r2SCAN+U+rVV10 run on TlCuPdCl5 (C2/c, #15) finished: maximum ρλ over the transport axes = 221 ×10⁻¹⁶ Ω m²
r2SCAN+rVV10 run on Ba2PtSe (R-3m, #166), at a temperature of 300 K finished: phonon thermal conductivity along the a axis = 3.0 W/m·K, lattice thermal conductivity along [010] = 3.0 W/m·K, c-axis lattice thermal conductivity = 2.8 W/m·K
r2SCAN+rVV10 run on Sr2SnSbAs (P21/m, #11), (10-1) facet, As termination above Sr, from the bulk band edges finished: surface EA = 3.13 eV
r2SCAN+rVV10 run on Ir(001) bonded to B-terminated W2B(001) (CuAl2 structure) (remark: this method failed its lab check) finished: work of separation (WoS) = 5.20 J/m2, adhesion energy Wad (capped at twice the metal's surface energy) = 5.20 J/m2, Young's contact angle = 62 deg
r2SCAN meta-GGA run on Rb3LiHg2F9 (P-3m1, #164) finished: net magnetization = 0.048 T, spin polarisation at the Fermi level = -99 %
r2SCAN meta-GGA run on Sr0.5Ca1.5SiO4 (P21/c, #14), random-alloy phase finished: average volume per atom = 12.7 Å³/atom
r2SCAN+U run on Cs2LiNpBr6 (Fm-3m) finished: nearest-neighbour bond length d(Li–Br) = 2.75 Å, nearest-neighbour bond length d(Np–Br) = 2.88 Å, nearest-neighbour bond length d(Cs–Br) = 3.98 Å
r2SCAN with HSE06 band edges run on Ba2Hf3O8 (C2/m), Hf vacancy, site 4h at 0 0.26 0.5 (remark: further charges may be stable) finished: unpaired electron number in the q = -4 state = 0.00
r2SCAN shifted to the HSE06 gap run on Fr2Np2O7 (C2/m) finished: energy at which direct absorption first reaches 1 per micrometre = 3.47 eV, theoretical absorption onset energy minus bandgap = 0.33 eV, energy at which direct absorption first reaches 10 per micrometre = 4.11 eV, α_direct at λ = 589 nm = 0.00 per μm, ideal solar conversion efficiency of a 0.5 micron thick PV cell without phonon-assisted absorption = 1.1 %
r2SCAN meta-GGA run on NbSiSb (P4/nmm, #129) finished: niobium 4d density of states at the Fermi energy per eV per niobium atom = 0.35, silicon 3p density of states at the Fermi energy per eV per silicon atom = 0.035, antimony 5s density of states at the Fermi energy per eV per antimony atom = 0.005, antimony 5p density of states at the Fermi energy per eV per antimony atom = 0.061
DFT (PBEsol) run on MgPbSeS (I41md), on the lattice of MgCdSeS finished: lowest optical-branch frequency at the BZ center (negative for an imaginary mode) = 38.81 cm^-1
HSE06 hybrid DFT run on CoMn3O8 (R-3m, #166) finished: theoretical Eg (direct) = 2.76 eV
HSE06 hybrid DFT run on ZrAlC2 (P4/mmm, #123) finished: elastic modulus C13 = 113.1 GPa, elastic modulus C33 = 266.2 GPa, elastic modulus C44 = 69.74 GPa, ν_VRH = 0.291, longitudinal wave velocity of the polycrystalline aggregate = 7.864 km/s, shear sound speed (polycrystalline) = 4.269 km/s
DFT (PBEsol) run on Nb4AuZnC2 (P-6m2, #187) finished: lowest optical-branch frequency at the BZ center (negative for an imaginary mode) = 63.96 cm^-1, ρab (phonon-limited, 300 K) = 32.70 μΩ-cm, c-axis resistivity due to electron-phonon scattering at 300 K = 54.38 μΩ-cm, electron-phonon coupling strength λ = 0.636, electronic MFP λe (T = 300 K) = 4.599 nm
HSE06 hybrid DFT run on wurtzite ZnTe (P63mc) finished: a-axis lattice thermal conductivity at 300 K (BTE, HSE06) = 14.88 W/m·K, κ_lat along the b axis at 300 K from the phonon Boltzmann equation in HSE06 = 14.88 W/m·K, lattice thermal conductivity along the c axis at 300 K (BTE, HSE06) = 15.43 W/m·K, thermal-conductivity-weighted median phonon mean free path at 300 K from HSE06 BTE calculations = 279.9 nm, κL,avg (300 K, isotopically pure, BTE, HSE06) = 15.59 W/m·K, 4-phonon scattering normalised by total scattering for heat-transporting modes at 300 K (phonon Boltzmann equation, HSE06 hybrid DFT) = 18.8 %; vs experiment: ZnTe (F-43m): thermal conductivity 18 W/(m K) (300 K), thermal conductivity 0.18 W/(cm K) (300 K, lattice part)
r2SCAN meta-GGA run on Ba2Sr2Sn15 (R-3m, #166) finished: 5p-projected electron count per Ba site in the occupied bands = 6.0, centre of gravity of the occupied Ba 5p states with respect to the Fermi energy = -14.40 eV, 5s-projected electron count per Sn site in the occupied bands = 1.6, centre of gravity of the occupied Sn 5s states with respect to the Fermi energy = -6.88 eV, 5p-projected electron count per Sn site in the occupied bands = 2.7, centre of gravity of the occupied Sn 5p states with respect to the Fermi energy = -2.73 eV
r2SCAN meta-GGA run on MgRuP (Pnma, #62) finished: unscreened Drude plasma energy = 3.70 eV, smallest principal Drude plasma energy ħω_p = 3.14 eV, lowest plasmon energy = 20.72 eV, αs (opaque sample) = 52 %, light transmittance τv of a 10 nm layer = 31 %, energy width ΔE of the hyperbolic window = 0.00 eV
r2SCAN meta-GGA run on Ba4Cu3Au (Pmm2, #25) finished: 5p-projected electron count per Ba site in the occupied bands = 6.0, centre of gravity of the occupied Ba 5p states with respect to the Fermi energy = -14.35 eV, 3d-projected electron count per Cu site in the occupied bands = 9.9, centre of gravity of the occupied Cu 3d states with respect to the Fermi energy = -2.82 eV, 5d-projected electron count per Au site in the occupied bands = 9.8, centre of gravity of the occupied Au 5d states with respect to the Fermi energy = -4.80 eV
r2SCAN meta-GGA run on NaGaSe2 (R-3m, #166) finished: average electron effective mass = 0.34 mₑ
r2SCAN meta-GGA run on YZn6Ga6 (Immm, #71) finished: density of states at the Fermi level = 0.26 per eV per atom
r2SCAN meta-GGA run on Pt4ZnCuAl2 (Cmmm) finished: lowest optical-branch frequency at the BZ center (negative for an imaginary mode) = 22.45 cm^-1
HSE06 hybrid DFT run on Li3CoGa3O8 (R-3m, #166) finished: theoretical Eg (direct) = 3.24 eV
r2SCAN meta-GGA run on URu4B4 (I41/acd, #142) finished: imaginary part of the dielectric constant due to interband transitions at 3 eV = 20, imaginary part of the dielectric constant due to interband transitions at 5 eV = 9.5
r2SCAN+U and HSE06 run on Rb2LiFeF6 (Fm-3m, #225) finished: largest ωLO among the polar modes = 512 cm^-1